Computed values

Q: What does PBEsol+DMFT give for Mo3GeSi5 in I4mm (-1% biaxial strain in the (110) plane)?
A: The γ is 1.791 mJ/(mol K²).

Q: What does PBEsol+DMFT give for GeLa2N2Rh2Si in Imma, no. 74 (pressure: 5 GPa)?
A: The γ is 6.184 mJ/(mol K²).

Q: What does PBEsol+DMFT give for 1T-palladium diselenide (PdSe2)?
A: The γ is 3.279 mJ/(mol K²).

Task: estimate the PBEsol+DMFT result for CoLaP in I4_1md, no. 109.
Answer: γ 11.928 mJ/(mol K²)

Q: What does PBEsol+DMFT give for FePd2Al3 in P-3m1 (remark: not the ground state)?
A: The γ is 25.884 mJ/(mol K²).

Task: estimate the PBEsol+DMFT result for a (100)-oriented NTiV2 surface in P4/nmm, no. 129 (thickness t = 6.0 Å).
Answer: γ 15.208 mJ/(mol K²)

Q: What does PBEsol+DMFT give for SeTeV6 in R-3, no. 148?
A: The γ is 15.864 mJ/(mol K²).

Task: estimate the PBEsol+DMFT result for CTaV in P2_1/m, no. 11 (constrained to the TiTaC lattice).
Answer: γ 3.042 mJ/(mol K²)

Task: estimate the PBEsol+DMFT result for a film with its surfaces parallel to the (101) planes of CoIn2 (≈8 Å thick, Co → Fe substitution at the outermost Co sites).
Answer: γ 20.262 mJ/(mol K²)

Task: estimate the PBEsol+DMFT result for Ru2CoAg in P3m1.
Answer: γ 26.416 mJ/(mol K²)

Q: What does PBEsol+DMFT give for NiPd2Sn4 in R-3m, no. 166?
A: The γ is 6.958 mJ/(mol K²).

Task: estimate the PBEsol+DMFT result for a film with its surfaces parallel to the (110) planes of CoV (≈10 Å thick, Co → Fe substitution at the outermost Co sites).
Answer: γ 19.372 mJ/(mol K²)

Task: estimate the PBEsol+DMFT result for Fe3Pt4Si in I4/mmm, no. 139 (constrained to the Fe3Co4Si lattice).
Answer: γ 134.00 mJ/(mol K²)

As measured, NbS2 (P63/mmc) has a Sommerfeld coefficient of 18.39 mJ/(mol K²) (below 10 K, from the heat capacity, on a polycrystal).
Q: What does PBEsol+DMFT give for NbS2 in R-3m?
A: The γ is 5.334 mJ/(mol K²).

Task: estimate the PBEsol+DMFT result for a (110)-oriented Co2Cu2Ni surface in I4mm, no. 107 (thickness t = 3.5 Å).
Answer: γ 142.25 mJ/(mol K²)

Q: What does PBEsol+DMFT give for V2O3 (vanadium sesquioxide) in C2/m, no. 12?
A: The γ is 52.10 mJ/(mol K²).

Task: estimate the PBEsol+DMFT result for Fe3RhSi4 in R3.
Answer: γ 32.584 mJ/(mol K²)

Q: What does PBEsol+DMFT give for the (001) surface of TiPtAu in P4/nmm (8.5 Å film)?
A: The γ is 10.332 mJ/(mol K²).

Q: What does PBEsol+DMFT give for MnRu2Li in Fm-3m (remark: not the ground state)?
A: The γ is 23.372 mJ/(mol K²).

Task: estimate the PBEsol+DMFT result for RuI3 (ruthenium(III) iodide) in P6_3/mcm, no. 193.
Answer: γ 14.544 mJ/(mol K²)

Q: What does PBEsol+DMFT give for ZrTiSi4 in Amm2?
A: The γ is 3.132 mJ/(mol K²).

Q: What does PBEsol+DMFT give for YNi4Cd in F-43m (-1% biaxial strain in the (001) plane)?
A: The γ is 15.144 mJ/(mol K²).

Q: What does PBEsol+DMFT give for Ti2VAu in P42/mmc?
A: The γ is 11.560 mJ/(mol K²).

Q: What does PBEsol+DMFT give for NbFe4Au in F-43m (on the lattice of ZrFe4Au)?
A: The γ is 183.84 mJ/(mol K²).